Calculated properties

Task: estimate the BLYP result for matlockite-type SrClF (P4/nmm).
Answer: volume per atom 21 Å³ per atom
Measurements on it find a volume of 19.74 Å³/atom (diffraction).

Q: What does r2SCAN+rVV10 give for AcY2Tl3Te6 (C2/m)?
A: The hull distance is 18 meV atom⁻¹, the cohesive energy (E_coh) is 4.15 eV per atom, the density is 6.86 g/cm^3 and the heat of formation with spin-orbit effects included is -1.223 eV per atom.

Q: What does TASK give for C5H7Cl2N5 (Pnma)?
A: The effective mass of electrons is 2.64 m_e.

Q: What does r2SCAN give for Al4CaSrO8 (P2_1)?
A: The density is 3.29 g/cm^3, the formation energy with respect to competing phases is 9 meV atom⁻¹ and the cohesive energy (E_coh) is 6.24 eV per atom.